compound & space group & theory & result & observed \\
\hline
K3PuO4(OH)2·2H2O & P2_1/c, #14 & HSE & calculated lowest direct bandgap 3.87 eV & - \\
Ba4Zn2Sb3P & Cm, #8 & r²SCAN & atomic volume 34.3 A^3/atom & - \\
Fe2GaO4 & C2/c, #15 & r2SCAN+U & G-modulus 75.3 GPa; Young's modulus E 200 GPa; negative ratio of transverse to axial strain 0.33; density 5.48 g/cm^3; bulk modulus −V(∂P/∂V) 196 GPa; universal anisotropy 0.15 & - \\
La3BiSe2 & P-3m1 & HSE & calculated band gap with SOC 0.00 eV & - \\
V5TaSiC3 & P3m1, #156 & DFT-LDA & net magnetization 0.04 μ_B/atom & - \\
Mg2HfO4 & C2/m, #12 & GGA-PBEsol & highest Γ-point phonon frequency of the simulation cell 717.0 cm-1 & - \\
LaMg10Pd2 & Fmmm & r²SCAN & bulk modulus B 49 GPa & - \\
Hf3AuN & Cmcm, #63 & r²SCAN & atomic volume 16.8 A^3/atom & - \\
CmS2 & P2_1/c, #14 & r2SCAN shifted to the HSE06 gap & calculated onset energy in excess of the band gap Eg 0.86 eV; direct-transition absorption onset at α = 10 × 10⁴ cm⁻¹ 2.44 eV; α_dir(589 nm) 0.69 per μm; maximum theoretical PV efficiency for a 0.5-micrometer-thick absorber (direct absorption only) 14.3 % & - \\
HgIn8 & I4/mmm, #139 & r²SCAN & unscreened Drude ħω_p 9.60 eV; minimum Drude plasma frequency over polarization directions 9.49 eV; position of the lowest plasmon resonance 10.81 eV; quasi-static Q_LSPR (−ε1/ε2) at 633 nm 2.3; fraction of incident sunlight absorbed by an opaque specimen 11 %; visible transmittance T_vis at a film thickness of 10 nm 15 % & - \\
LaZr2Ag & P4mm, #99 & r²SCAN & ρ × λ (worst axis) 23.0 ×10⁻¹⁶ Ω m² & - \\
Co-åkermanite (Ca2CoSi2O7) & - & r2SCAN+U & maximum on-site magnetic moment 2.50 Bohr magnetons; magnetization 0.00 T; magnetic energy difference ΔE = E_other − EFM (lowest-energy other order) -3 meV per magnetic atom & ordered moment = 3.1 μB (melilite (averaged tetragonal structure), single crystal, for Co, 2 K, single-crystal neutron diffraction) \\